DFT results

crystal, space group, theory, result, experimental value
Ta2MoS6, #8, r2SCAN+rVV10, energy above hull 15 meV/atom; cohesive energy 5.69 eV/atom; states at Fermi level 0.42 per eV per atom; unenhanced Sommerfeld coefficient 9.00 mJ/(mol K²); density 6.32 g/cm³; formation energy with spin-orbit coupling -1.119 eV/atom, -
CuAu, #141, r²SCAN, energy above hull 21 meV/atom; cohesive energy 3.69 eV/atom; states at Fermi level 0.28 per eV per atom; unenhanced Sommerfeld coefficient 1.32 mJ/(mol K²); density 14.77 g/cm³; formation energy with spin-orbit coupling -0.047 eV/atom, "CuAu (tetra-auricupride, P4/mmm): density 15.03 g/cm³; CuAu (P4/mmm): formation enthalpy -18 kJ/mol (at 320 K, by liquid tin solution calorimetry)"
Sc6ZnGa3, P21/m, r²SCAN, energy above hull 86 meV/atom; cohesive energy 3.90 eV/atom; states at Fermi level 0.68 per eV per atom; unenhanced Sommerfeld coefficient 16.0 mJ/(mol K²); density 4.58 g/cm³, -
YAg3Ti4O12, #204, r²SCAN, energy above hull 44 meV/atom; cohesive energy 5.78 eV/atom; states at Fermi level 0.24 per eV per atom; unenhanced Sommerfeld coefficient 11.4 mJ/(mol K²); density 6.04 g/cm³, -
Zr2AgGa, #225, r²SCAN, energy above hull 112 meV/atom; cohesive energy 4.58 eV/atom; states at Fermi level 0.24 per eV per atom; unenhanced Sommerfeld coefficient 2.28 mJ/(mol K²); density 7.69 g/cm³, -
Ca2CoIr3, #166, r²SCAN, energy above hull 23 meV/atom; cohesive energy 5.45 eV/atom; states at Fermi level 0.74 per eV per atom; unenhanced Sommerfeld coefficient 10.50 mJ/(mol K²); density 11.53 g/cm³; formation energy with spin-orbit coupling -0.407 eV/atom, -
NbWMo, #156, r²SCAN, energy above hull 35 meV/atom; cohesive energy 6.75 eV/atom; states at Fermi level 0.45 per eV per atom; unenhanced Sommerfeld coefficient 3.18 mJ/(mol K²); density 12.59 g/cm³; formation energy with spin-orbit coupling -0.064 eV/atom, -
Mg2NiRhGe2, #72, r²SCAN, energy above hull 42 meV/atom; cohesive energy 3.99 eV/atom; states at Fermi level 0.54 per eV per atom; unenhanced Sommerfeld coefficient 7.68 mJ/(mol K²); density 6.05 g/cm³, -
Y3Ni6Si2, #229, r²SCAN, energy above hull 0.0 meV/atom; cohesive energy 5.15 eV/atom; states at Fermi level 0.28 per eV per atom; unenhanced Sommerfeld coefficient 7.2 mJ/(mol K²); density 6.74 g/cm³, -
La4Mg3Co2, P2/m, r²SCAN, energy above hull 55 meV/atom; cohesive energy 3.42 eV/atom; states at Fermi level 0.82 per eV per atom; unenhanced Sommerfeld coefficient 17.37 mJ/(mol K²); density 5.02 g/cm³, -
TaV2P, Cmcm, r²SCAN, energy above hull 0.0 meV/atom; cohesive energy 5.95 eV/atom; states at Fermi level 0.49 per eV per atom; unenhanced Sommerfeld coefficient 4.60 mJ/(mol K²); density 9.39 g/cm³; formation energy with spin-orbit coupling -0.774 eV/atom, -
Ba2SrYSe4, P2/m, r2SCAN+rVV10, energy above hull 26 meV/atom; cohesive energy 4.97 eV/atom; states at Fermi level 0.26 per eV per atom; unenhanced Sommerfeld coefficient 4.88 mJ/(mol K²); density 5.19 g/cm³, -